formula & space group & case & method & cell volume per atom [A^3/atom] & measured \\
\hline
TaRh2 & Cmmm & +0.75% biaxial strain parallel to (100) & DFT-PBEsol & 14.9 & - \\
ScZrAg2 & P4mm & - & DFT-r2SCAN & 20.0 & - \\
MgCdZnTeSe2 & C2 & - & DFT-HSE06 & 28.1 & - \\
LaPtCuSn2 & P21/m & - & DFT-r2SCAN & 22.1 & - \\
Ba2BiH & P4/nmm & - & DFT-HSE06 & 33.2 & - \\
CaPtPb2O6 & Cmmm & at 5 GPa & DFT-r2SCAN & 13.6 & - \\
Li3Mg2IrO6 & C2/m & - & DFT-r2SCAN & 9.2 & - \\
Na2Ga2SeTe3 & Fmm2 & - & PET-MAD-S 1.6 (machine-learned potential) & 27.6 & - \\
Remeika phase La3Co4Sn13 & - & - & DFT-r2SCAN & 22.4 & volume 22.42 Å³/atom (diffraction) \\
Zr2Mo2C3 & R-3m & - & DFT-r2SCAN & 12.7 & - \\
tetrataenite (FeNi) & - & - & DFT-r2SCAN & 11.2 & volume 11.49 Å³/atom (diffraction) \\
ZnSb2O6 & P42/mnm & - & DFT-r2SCAN & 11.3 & volume 11.19 Å³/atom (diffraction) \\
Y3Pt2Si2 & Cmcm & - & DFT-r2SCAN & 20.5 & - \\
CuIn3Se5 & P1 & - & r²SCAN+rVV10 & 26.7 & - \\
Sn2CrTe6 & C2/m & - & rev-vdW-DF2 & 29.6 & - \\
InAl3Sb4 & P3m1 & +3% biaxial strain parallel to (11-20) & r²SCAN+D3(BJ) & 31.7 & - \\
Sc2ZrPdO & P4/mmm & - & DFT-r2SCAN & 16.5 & - \\
Ba2PtIn3 & Cm & - & DFT-r2SCAN & 30.7 & - \\
Li4PbCu3F12 & Im-3 & - & r²SCAN+U & 10.3 & - \\
ErCoGa & Pnma & - & r²SCAN+rVV10 & 17.2 & volume 17.64 Å³/atom (diffraction) \\
Mn2PtBr8 & C2/m & - & r²SCAN+U+rVV10 & 29.5 & - \\
La2GaSi & Pmc21 & - & DFT-HSE06 & 26.9 & - \\
chalcopyrite-type CuPN2 & - & - & r²SCAN+rVV10 & 9.5 & - \\
GeF4 & I-43m & at 2 GPa & DFT (LDA) & 12.5 & GeF4 (I-43m) at ambient pressure: volume 16.50 Å³/atom (diffraction) \\